Simulation summary

CoSn4 (space group P4/mmm); r2SCAN; K0: 69 GPa
orthorhombic LaNi₂PN (space group Cmcm); MACE-MPA-0 (machine-learned potential); K0: 129 GPa
monoclinic PbCdSTe (space group Cm); PET-MAD-S 1.6 (machine-learned potential); K0: 52 GPa
monoclinic MgPdAu (space group Cm); r2SCAN; K0: 125 GPa
HfPd5Sn (space group P4/mmm); r2SCAN; K0: 158 GPa
Ru4SnGe3 (space group R3); r2SCAN; K0: 178 GPa
tetragonal LuCoSi (space group P4/nmm); PBEsol; K0: 118 GPa
Y2CuSi3 (space group P6/mmm); r2SCAN; K0: 106 GPa
cubic TaNiCuAl (space group F4̄3m); LDA; K0: 206 GPa
trigonal NiPtSn₂ (space group P3̄m1); r2SCAN; K0: 134 GPa
tetragonal RbIn₄ (space group I4/mmm); r2SCAN; K0: 31 GPa
monoclinic Y₄ScS₇ (space group Cm); r2SCAN; K0: 84 GPa
orthorhombic Y₂S₂Se (space group Immm); PET-OMAD-S (machine-learned potential); K0: 53 GPa
Ni3MoO4(TeO3)2 (space group P212121); r²SCAN+U; K0: 54 GPa
α-germanium selenide; r²SCAN+D4; K0: 26 GPa [experiment: bulk modulus = 37.9 GPa]
rhombohedral BiMg₂MnO₆ (space group R3); r²SCAN+U; K0: 153 GPa
PdSn (space group Pnma); r2SCAN; K0: 108 GPa
rhombohedral ScHfNb₂C₄ (space group R3m); r2SCAN; K0: 252 GPa
cubic PdCu₄Ag (space group F4̄3m); r2SCAN; K0: 148 GPa
alpha-VTeO4 (space group P21/c); r²SCAN+U+rVV10; K0: 46 GPa
CaSn2S3 (space group P-3m1); PBEsol; K0: 62 GPa
Mg2NF (space group I41/amd); r2SCAN; K0: 113 GPa
hexagonal BeZn₁₅ (space group P6̄m2); r²SCAN+rVV10; K0: 95 GPa
tetragonal ScHfZr₂O (space group P4/mmm); r2SCAN; K0: 122 GPa
L12 HoAl₃; r2SCAN; K0: 85 GPa
Mo7Ru (space group Im-3m); r2SCAN; K0: 276 GPa
tetragonal Zr₄ZnAl (space group I422); r2SCAN; K0: 104 GPa
Ir2NbGa (space group P4/mmm); r2SCAN; K0: 266 GPa
orthorhombic V₄SiC₂ (space group Cmcm); PBEsol; K0: 246 GPa
monoclinic TaTe₂Br₂ (space group C2/m); PBEsol; K0: 31 GPa
tetragonal La₂Ir₄Ge₃Si (space group P4̄m2); r2SCAN; K0: 164 GPa
monoclinic C₄H₁₃Na₅O₁₆P₂ (space group C2/c); r²SCAN+rVV10; K0: 39 GPa